Simulation summary

r2SCAN run on Sr2FeHfO6 [Fm-3m] finished: Neel temperature = 363 K, mean field temperature = 488 K, Curie Weiss temperature = 364 K, magnon bandwidth = 123 meV, fastest magnon speed = 16 km/s
r2SCAN+U run on triclinic CaVP2O7 [No. 2] finished: Neel temperature = 4.4 K, mean field temperature = 38 K, Curie Weiss temperature = -32 K, magnon bandwidth = 3.8 meV, fastest magnon speed = 1.4 km/s, slowest magnon speed = 0.78 km/s
r2SCAN+U run on CoSc2TiO6 [R3] finished: Neel temperature = 3.2 K, mean field temperature = 3.9 K, Curie Weiss temperature = -3.1 K, magnon bandwidth = 0.71 meV, fastest magnon speed = 0.42 km/s, slowest magnon speed = 0.29 km/s
r2SCAN run on tetragonal Ti4RhPd3 [No. 123] finished: Neel temperature = 128 K, Curie Weiss temperature = 211 K, magnon bandwidth = 512 meV
r2SCAN+U run on rhombohedral MnTiO3 (manganese(II) titanate) [No. 161] finished: Neel temperature = 26 K, mean field temperature = 51 K, Curie Weiss temperature = -123 K, magnon bandwidth = 5.4 meV, fastest magnon speed = 1.7 km/s, slowest magnon speed = 0.82 km/s; vs expt.: Néel temperature 24 K (II), Curie-Weiss temperature -175 K (II, high-pressure modification, magnetic susceptibility); MnTiO3 (R-3): highest magnon energy 10.7 meV (at 2 K, by inelastic neutron scattering)
r2SCAN+U run on tetragonal NaCr2ThO8 [No. 119] finished: Neel temperature = 15 K, mean field temperature = 20 K, Curie Weiss temperature = -19 K, magnon bandwidth = 11 meV, fastest magnon speed = 5.6 km/s
r2SCAN run on MnScInSe3 [Cmcm] finished: Neel temperature = 136 K, mean field temperature = 296 K, Curie Weiss temperature = -421 K, magnon bandwidth = 36 meV, fastest magnon speed = 22 km/s